With SCAN, we obtain for NbB$_{4}$ (Immm) a N(E) within ~0.2 eV of E$_{F}$ of 0.286 states/eV per atom.
With r2SCAN+rVV10, we obtain for Cs2Y2PaSe6 (C2/m) a volume magnetization μ$_{0M}$ of 0.030 T.
Calculations on MgTa2O6 (C2/m) with r2SCAN yield a volumetric mass density of 7.202 g/cm³, an average nearest-neighbor distance of 1.880 Å, a unit-cell edge length a of 9.832 Å, a lattice constant b of 3.754 Å, a c of 6.672 Å and an angle β between the conventional lattice vectors a and c of 115.4 °.
Calculations on holes in Y$_{2}$Hf$_{2}$O$_{7}$ pyrochlore with HSE06 with spin–orbit coupling yield a thermoelectric power at 600 K and a carrier density of 1e+18 cm⁻³ of 752 μV K⁻¹, a thermoelectric power at 600 K and a carrier density of 1e+19 cm⁻³ of 554 μV K⁻¹, a thermoelectric power at 600 K and a carrier density of 1e+20 cm⁻³ of 359 μV K⁻¹ and a thermoelectric power at 600 K and a carrier density of 1e+21 cm⁻³ of 181 μV K⁻¹.
With r2SCAN, we obtain for Ga2Al5 (R-3m) a theoretical E$_{gap}$ of 0.00 eV.
With r2SCAN+rVV10, we obtain for K$_{2}$Ag$_{2}$ThS$_{4}$ (C2/m) a shortest Ag–S distance of 2.54 Å, a shortest Th–S distance of 2.80 Å and a shortest K–S distance of 3.24 Å.
With r2SCAN, we obtain for NaZnRhF$_{6}$ (P-31c) an average volume per atom of 12.9 Å^3/atom.
With r2SCAN, we obtain for the (102) surface plane of Ba$_{2}$PbTiO$_{6}$ (P4mm) (remark: may be polar) a γ$_{surf}$ of 1.06 J/m².
With r2SCAN+U+rVV10, we obtain for NaCuCl$_{3}$ (P-1) an average volume per atom of 22.3 Å^3/atom.
With r2SCAN with HSE06 band edges, we obtain for antisite sulfur on the indium sublattice in corundum-type In$_{2}$S$_{3}$ (growth conditions most conducive to defect formation) (remark: further charges may be stable) a formation energy (charge +1, Fermi level at VBM) of 1.01 eV, a formation energy (charge 0, Fermi level at VBM) of 2.29 eV and a formation energy (charge -1, Fermi level at VBM) of 3.57 eV.
Calculations on oxygen incorporated on the phosphorus sublattice in BaCaZnP$_{2}$ (Cmc2$_{1}$) (on the 4a site, fractional coordinates 0, 0.45, 0.51) with HSE06 yield a (+/0) thermodynamic transition level above the valence band edge of 1.18 eV and a (+/0) thermodynamic transition level below the conduction band edge of 0.02 eV.
With r2SCAN with HSE06 band edges, we obtain for Ag on In2AsP(110) (remark: this method failed a lab check: a barrier's change between two contacts on one III–V crystal; this method failed a lab check: a barrier's change between two nitrides or other such compounds on Si or Ge) an electron barrier height of 0.0791 eV and a hole barrier height of 0.672 eV.
Calculations on CuCrO$_{4}$ (Cmcm) with r2SCAN+U (remark: without scattering by spins) yield a κ$_{ph}$,a (300 K, r2SCAN+U BTE) of 6.46 W m⁻¹ K⁻¹, a lattice contribution to the thermal conductivity along b at room temperature (Peierls–Boltzmann equation, r2SCAN with a Hubbard U correction) of 2.25 W m⁻¹ K⁻¹, a r²SCAN+U Boltzmann transport lattice thermal conductivity κ$_{lat}$ along [001] at room temperature of 5.18 W m⁻¹ K⁻¹, a largest principal value of the r2SCAN+U BTE lattice thermal conductivity tensor at room temperature of 6.46 W m⁻¹ K⁻¹ and a directionally averaged isotopically pure lattice thermal conductivity κ$_{lat}$ at room temperature from the Boltzmann transport equation with r²SCAN+U of 4.65 W m⁻¹ K⁻¹.
With r2SCAN, we obtain for YRh$_{2}$B$_{2}$C (I4/mmm) a volumetric mass density of 7.42 g/cm³, a decomposition energy (negative if stable) of -4 meV per atom, a cohesive energy E$_{c}$ of 6.49 eV atom⁻¹ and a N(E$_{F}$) of 0.34 per eV per atom.
With r2SCAN, we obtain for Mg$_{5}$SSe$_{3}$Te (R3m) an electron effective mass of 0.23 m0.
With r2SCAN+rVV10 shifted to the HSE06 gap, we obtain for Cs2HgTe (Fm-3m) a static refractive index n(0) of 2.39, a high-frequency dielectric constant of 5.71, a refractive index n (λ = 589 nm) of 2.80, a direct absorption edge (α = 1 μm⁻¹) of 2.68 eV, a theoretical optical absorption onset relative to E$_{g}$ of 0.25 eV and a direct absorption edge (α = 10 μm⁻¹) of 2.69 eV.
Calculations on CoNiGeSi (Pmc2$_{1}$) (constrained to the PdNiGeSi lattice) with HSE06 yield a N(E) within ~0.2 eV of E$_{F}$ of 0.261 states/eV per atom.
With r2SCAN+rVV10, we obtain for tetragonal Hf$_{2}$Ge(211) grown on cubic TiC(100) an ideal work of separation of 3.08 J/m², a minimum interfacial distance of 2.11 Å and a work function difference (Hf$_{2}$Ge minus TiC) of -0.339 eV.
Calculations on YZnInS3 (Cmcm) with r2SCAN shifted to the HSE06 gap yield a theoretical optical absorption onset relative to E$_{g}$ of 0.32 eV, a direct absorption edge (α = 10 μm⁻¹) of 3.66 eV, a direct optical absorption coefficient α at λ = 589 nm of 0.00 per μm and a η$_{max}$ of an ideal 0.5 μm thick solar cell (direct transitions only) of 5.2 %.
Calculations on Hf$_{3}$Si$_{2}$ (P4/mbm) (under biaxial strain of -3% in the (110) plane) with HSE03 yield a theoretical E$_{gap}$ of 0.00 eV.
Calculations on CrRuFeGa (F-43m) with TM yield an average volume per atom of 12.2 Å^3/atom.
With r2SCAN with spin–orbit coupling, we obtain for Cu$_{6}$TaVS$_{8}$ (P-4m2) (remark: The undoped crystal's own electrons and holes change the coefficient by 10 μV/K or more up to 10¹⁸ per cm³ at 900 K, and the second set's often at heavier doping and lower temperature too. Those values hang on the gap, and on giving electrons and holes the same relaxation time. r2SCAN usually makes a gap too narrow. HSE06 gives these bands a gap of 2.14 eV) a thermopower of the undoped material at 600 K assuming DOS-proportional scattering of 720 μV K⁻¹ and a thermopower of the undoped material at 900 K assuming DOS-proportional scattering of 559 μV K⁻¹.
Calculations on the (110) surface plane of CuGaTeSe (Cc) (top layer Se, then Ga, Se and Ga and, on the other side, top layer Cu, then Te) with r2SCAN+rVV10 yield a mean surface energy γ of 0.60 J/m² and a mean direction-averaged surface stress (tensile positive) of 0.1 N/m.
Calculations on InGa$_{3}$P$_{2}$As$_{2}$ (R3m) (shear strain of +1.12% between the [0001] and [1-100] directions) with MACE-MPA-0 (machine-learned potential) yield a lowest optical-branch frequency at the BZ center (negative for an imaginary mode) of 43.89 cm⁻¹.
With r2SCAN with HSE06 band edges, we obtain for an oxygen vacancy in Ba$_{2}$Y$_{2}$O$_{5}$ (C2/m) (on the 2a site, fractional coordinates 0, 0, 0) (remark: further charges may be stable) an unpaired-spin count for q = +2 of 0.00, an unpaired-spin count for q = +1 of 1 and an unpaired-spin count for q = 0 of 0.00.
Calculations on chalcopyrite MgSiN$_{2}$ (I-42d) (P = 10 GPa) with r2SCAN yield a lowest optical-branch frequency at the BZ center (negative for an imaginary mode) of 317.1 cm⁻¹, an average lattice thermal conductivity at room temperature of 77.66 W m⁻¹ K⁻¹, a κ$_{ph}$(300 K) perpendicular to the c axis of 81.27 W m⁻¹ K⁻¹, a lattice thermal conductivity κ$_{L}$ along c at room temperature of 70.46 W m⁻¹ K⁻¹ and an average lattice thermal conductivity of the isotopically pure crystal at room temperature of 83.41 W m⁻¹ K⁻¹. Experimentally, MgSiN2 (Pna21) at ambient pressure has a thermal conductivity of 21.9 W/(m K) (ceramic), a thermal conductivity of 23 W/(m K) (ceramic, 300 K) and a thermal conductivity of 23 W/(m K) (polycrystal, 300 K).
Calculations on Au$_{14}$SnGe (Amm2) with r2SCAN yield a mean net atomic charge of Au from Bader analysis of -0.08 e, a mean net atomic charge of Sn from Bader analysis of 0.80 e and a mean net atomic charge of Ge from Bader analysis of 0.34 e.
With rVV10, we obtain for beta-GaTe (remark: without LO-TO splitting) a maximum zone-center phonon frequency (no LO-TO splitting) of 263 cm⁻¹. Experiment gives GaTe (P63/mmc) a highest zone-centre phonon of 287 cm⁻¹ (by Raman spectroscopy, on a film).
Calculations on ZrSnO4 (Cmmm) (at 600 K) with r2SCAN yield a κ$_{ph}$ of 13 W m⁻¹ K⁻¹, a κ$_{lat}$ without phonon-isotope scattering of 14 W m⁻¹ K⁻¹, a lattice thermal conductivity κ$_{L}$ for 100 nm grains of 9.4 W m⁻¹ K⁻¹, a lattice component of thermal diffusivity of 4.4 mm²/s, a C$_{V}$ of 3.06 MJ/(m³ K) and a C$_{v}$-weighted anharmonic phonon linewidth as % of frequency of 3.0.
Calculations on La$_{2}$SnGe (P2$_{1}$/m) with r2SCAN yield an average interband ε₂ between 800 and 2500 nm of 17.
Calculations on orthorhombic Ba$_{2}$ZnSb$_{2}$(010) grown on monoclinic BiVO$_{4}$(010) with r2SCAN+rVV10 yield an ideal work of separation of 1.05 J/m², a minimum interfacial distance of 2.64 Å and an interface dipole potential of -2.13 eV.
With r2SCAN with spin–orbit coupling, we obtain for Ca$_{3}$InN$_{3}$ (Cmcm) a magnitude of the valence-band spin splitting of 0.00 meV, a VB spin-splitting coefficient α of 0.00 eV Å, a SOC-induced conduction-band spin splitting of 0.00 meV and a conduction band spin splitting parameter α$_{c}$ of 0.00 eV Å.